At the r2SCAN+U level, BaTi2O4 (Amm2, no. 38) shows a theoretical least direct gap of 0.42 eV.
According to r2SCAN+rVV10, C16H8F8I4S2 (P-1, no. 2) has a theoretical least direct gap of 3.41 eV and a theoretical band gap with spin-orbit coupling of 3.29 eV.
According to HSE06, MnP4O12 (Pbcn, no. 60) has a theoretical least direct gap of 3.10 eV.
According to HSE06, K2ICl (R-3m, no. 166) has a theoretical least direct gap of 4.90 eV, a theoretical band gap with spin-orbit coupling of 4.56 eV and a theoretical least direct gap with spin-orbit coupling of 4.56 eV.
At the HSE06 level, NaLi2Bi3S6 (C2/m, no. 12) shows a theoretical least direct gap of 2.10 eV, a theoretical band gap with spin-orbit coupling of 1.39 eV and a theoretical least direct gap with spin-orbit coupling of 1.41 eV.
At the HSE06 level, In2Ti2O7 (Fd-3m, no. 227) shows a theoretical least direct gap of 2.28 eV.
At the HSE06 level, K2Na(O2)2 (Ibam, no. 72) shows a theoretical least direct gap of 0.33 eV.
According to HSE06, Ca8AuSb5 (I-4, no. 82) has a theoretical least direct gap of 1.35 eV, a theoretical band gap with spin-orbit coupling of 0.75 eV and a theoretical least direct gap with spin-orbit coupling of 1.04 eV.
At the HSE06 level, PbCeAg2Br8 (P-1, no. 2) shows a theoretical least direct gap of 1.39 eV, a theoretical band gap with spin-orbit coupling of 1.22 eV and a theoretical least direct gap with spin-orbit coupling of 1.22 eV.
As measured, PtO2 (P-3m1) has a band gap of 1.3 eV (film, optical). According to HSE06, PtO2 (R-3m) has a theoretical least direct gap of 3.61 eV, a theoretical band gap with spin-orbit coupling of 3.19 eV and a theoretical least direct gap with spin-orbit coupling of 3.63 eV.
At the HSE06 level, Ba7Ag(BO3)6 (P-1, no. 2) shows a theoretical least direct gap of 0.38 eV.
According to r²SCAN, CaV4S8 (Cm, no. 8) has a theoretical least direct gap of 0.14 eV.